Computed values

With hybrid DFT (HSE06), we obtain for CdCs6Ge8 [Fmm2] a volume of 38.6 Å3/atom.

Calculations on Be2Bi2Na [I4/mmm] with DFT (r2SCAN) yield a volume of 23.4 Å3/atom.

Calculations on SrCaPtAg [C2] with AM05 yield a volume of 25.6 Å3/atom.

Calculations on IrLaZn [P-6m2] (uniaxial strain ∥ [1-100]: +0.8%) with DFT (PBEsol) yield a volume of 21.2 Å3/atom.

Calculations on gallium trichloride [C2/m] with vdW-DF3-opt2 yield a volume of 28.3 Å3/atom. In the lab, it shows a volume of 29.31 Å³/atom (diffraction).

With DFT-LDA, we obtain for Pd2PtIn3 [P-3m1] a volume of 16.7 Å3/atom.

With r2SCAN+rVV10, we obtain for BiCsKLi [R3m] a volume of 41.8 Å3/atom.

Calculations on ZnWO4 [P1] with hybrid DFT (HSE06) yield a volume of 11.8 Å3/atom. In experiments on ZnWO4 (P2/c), the volume is 11.07 Å³/atom (293 K, diffraction).

With r2SCAN+rVV10, we obtain for C6H10O5 [C2] a volume of 7.9 Å3/atom. As measured, it has a volume of 8.28 Å³/atom (120 K, diffraction).

With DFT-LDA, we obtain for HfSe6Ti2 [P-31m] a volume of 20.9 Å3/atom.

With DFT (r2SCAN), we obtain for GaPt2SiZn4 [P-6] a volume of 15.3 Å3/atom.

With r2SCAN+rVV10, we obtain for Ba2Sc2Sb2P [I4/mmm] a volume of 30.9 Å3/atom.